Calculated properties

Formula  Symmetry  Case  Method  Phonon-limited resistivity at 300 K [μΩ cm]  expt.
AlB2-type NbB2  P6/mmm  +1% biaxial strain in the (11-20) plane  DFT (r2SCAN)  11  unstrained NbB2 (P6/mmm): resistivity = 12 μΩ cm (298 K, probably sintered sample)
Cd2LaSrGe2  P-3m1  -  DFT-PBEsol  105  -
Ti2Cd  I4/mmm  +1.6% biaxial strain in the (001) plane, other dimensions held  DFT-PBEsol  44  -
ZrMoN2  P-6m2  -  DFT-PBEsol  79  -
HfIr3  Pm-3m  -1.2% biaxial strain in the (001) plane  DFT-PBEsol  10  -
beta-AlCo  -  -  DFT-PBEsol  4  resistivity = 16.6 μΩ cm
NiB  Cmcm  -3.6% biaxial (100) strain at constant perpendicular cell length  DFT-PBEsol  8  unstrained NiB (Cmcm): resistivity = 50 μΩ cm (295 K)
Cu5Ca  P6/mmm  keeping the YCu5 lattice  DFT-PBEsol  5  -
HfVB2  P4/mmm  -  DFT (r2SCAN)  10  -
LiMgIrAl  F-43m  -  DFT (r2SCAN)  9  -
Al2GaZr  I4/mmm  -  DFT-PBEsol  11  -
BaSi2  R-3m  -  DFT-PBEsol  82  -
CuIr3  P-6m2  -  DFT (r2SCAN)  16  -
Cu3Al  P-6m2  keeping the NiCu3 lattice  DFT-PBEsol  3  -
L10 AlTi  -  at 4 gigapascals  DFT (r2SCAN)  16  AlTi (phase not stated) at ambient pressure: resistivity = 48.5 μΩ cm (fused sample)
face-centered cubic Li  -  -  DFT-PBEsol  10  Li (bcc, Im-3m): resistivity = 9.28 μΩ cm (293 K)